Calculated properties

Formula, Symmetry, Case, Functional, Remark, Result, expt.
HfAl7, "Fm-3m, no. 225", using the HfGa7 cell parameters, r2SCAN meta-GGA, -, electron-phonon resistivity at 300 K 17.9 μΩ-cm, -
Ag2ZnSnSe3Te, "Cm, no. 8", -, HSE12, -, theoretical E_gap 0.91 eV, -
SrHfTiIr2, I-4m2, -, r2SCAN meta-GGA, -, DOS at the Fermi level (SOC included) 0.71 per eV per atom, -
CaZr2Ir2, "I4/mmm, no. 139", -, r2SCAN meta-GGA, -, compression modulus 125 GPa, -
CuAl2Cl8, "P2_1/c, no. 14", -, r2SCAN+rVV10, -, stiffness matrix element C46 -1.5 GPa, -
Cs2Po, Fm-3m, -, r2SCAN+rVV10, -, "maximum phonon wavenumber 82 1/cm; ω_LO,max at Γ 82 1/cm; average phonon frequency 48 1/cm; Debye temperature from the mean phonon frequency 92 K; largest gap in the vibrational density of states (VDOS) 0 1/cm; energy of zero-point lattice vibrations 9.0 meV/atom", -
Sc2Ti2O7, "C2/m, no. 12", -, r2SCAN meta-GGA, -, mass density 3.74 g/cc; E_coh per atom 6.90 eV atom⁻¹, -
EuRu2Ge2, I4/mmm, "(103) surface, ending in Ru over Ge", r2SCAN meta-GGA, -, work function φ 4.06 eV, -
BN, "F-43m, no. 216", substitutional silicon on the nitrogen site (Si_{N}), DD-RSH-CAM, -, "zero-phonon line energy E_ZPL for capture of an electron by the defect with charge 0 3.24 eV; relaxation energy E_rel (electron capture, initial charge 0) 0.71 eV; avg. phonon energy (e⁻ capture at q = 0) 137 meV; HR factor S, lower limit (e⁻ capture, charge state 0) 5.2; classical activation energy for non-radiative electron capture by a centre of charge 0 2.26 eV; PL peak position for radiative electron capture by the 0 charge state 2.53 eV", -
La6Au5Zn, "Immm, no. 71", -, r2SCAN meta-GGA, -, unscreened Drude plasma energy 4.29 eV; lowest unscreened intraband plasma energy over electric-field directions 4.02 eV; energy of the lowest plasmon mode 11.81 eV; localized surface plasmon resonance quality factor −ε_1/ε_2 at 633 nm 0.32; opaque-surface solar absorptance α_sol 37 %; luminous transmittance of a 10 nm thick film 31 %, -
CrFe5Ir6, Immm, -, r2SCAN meta-GGA, -, intraband plasma frequency 2.76 eV; rms Fermi velocity ⟨v_F²⟩^(1/2) 3.07 ×10⁵ m/s; product of resistivity and mean free path 22.1 ×10⁻¹⁶ Ω m²; minimum unscreened plasma frequency 2.53 eV; largest principal plasma frequency 3.13 eV; resistivity scaling figure of merit ρλ for the best axis 16.5 ×10⁻¹⁶ Ω m², -
TiSbTe4, "C2/m, no. 12", -, r2SCAN+rVV10, -, intraband plasma frequency 3.08 eV; rms Fermi velocity ⟨v_F²⟩^(1/2) 4.54 ×10⁵ m/s; product of resistivity and mean free path 25.5 ×10⁻¹⁶ Ω m²; minimum unscreened plasma frequency 2.37 eV; largest principal plasma frequency 3.94 eV; resistivity scaling figure of merit ρλ for the best axis 16.1 ×10⁻¹⁶ Ω m², -
BSeCl, "Amm2, no. 38", uniaxial [010] strain of +2%, rVV10, -, theoretical E_gap 1.83 eV, -
GaSnIrS2, "Cm, no. 8", -, r2SCAN meta-GGA, -, energy separation ΔE to the next valence band 0.51 eV, -
KV2SbO8, C2/m, 121Sb Mössbauer spectrum, r2SCAN meta-GGA, -, Sb Mössbauer shift δ (w.r.t. InSb) 8.89 mm/s; Sb Mössbauer quadrupole coupling constant e²qQ 0.80 mm/s; main component V_zz of the EFG tensor at Sb -1.82 ×10²¹ V/m²; Sb quadrupolar asymmetry parameter η_Q 0.70, -
NdBrF2(0001) surface, "R-3m, no. 166", -, r2SCAN+rVV10, 4f levels left out, E_vac − E_VBM 8.14 eV, -
GePbN2O, "Cm, no. 8", -, DFT (PBEsol), -, formation energy per atom 0.06 eV atom⁻¹, -
Mg2NCl, "R-3m, no. 166", -, r2SCAN meta-GGA, -, formation energy per atom -1.38 eV atom⁻¹, -
Y2Zn3Ga, "Pmm2, no. 25", -, r2SCAN meta-GGA, "metallic, and in good metals electrons carry most of the heat", bulk-to-shear modulus ratio 1.42; P-wave velocity V_P 4.96 km s⁻¹; transverse acoustic velocity 2.99 km s⁻¹; mean sound velocity v_m 3.30 km s⁻¹; Debye characteristic temperature 362 K; minimum lattice thermal conductivity κ_min 0.82 W/m·K, -
a-Al25Hf12.5O62.5, -, -, HSE06 hybrid DFT, a learned potential made the glass, theoretical E_g including band tails 5.73 eV, -
K4H3Br, P-3m1, -, r2SCAN+rVV10, -, energy separation ΔE to the next valence band 0.15 eV, -
CaCrB3O7, "Cmme, no. 67", 600 K, r2SCAN+U, -, frequency at 50% cumulative lattice thermal conductivity 152 1/cm; frequency at 90% cumulative lattice thermal conductivity 644 1/cm, -
trigonal BaZnO2 (0001)/rhombohedral Ba3Nb2O8 (0001) interface, -, -, r2SCAN+rVV10, -, work of separation (WoS) 1.52 J/m^2; minimum interfacial distance 2.07 Å; dipole potential step across the interface 2.28 eV, -
SbCl5, "P2_1/c, no. 14", -, r2SCAN+rVV10, -, atomic volume 26.9 Å^3/atom, volume 27.27 Å³/atom (diffraction)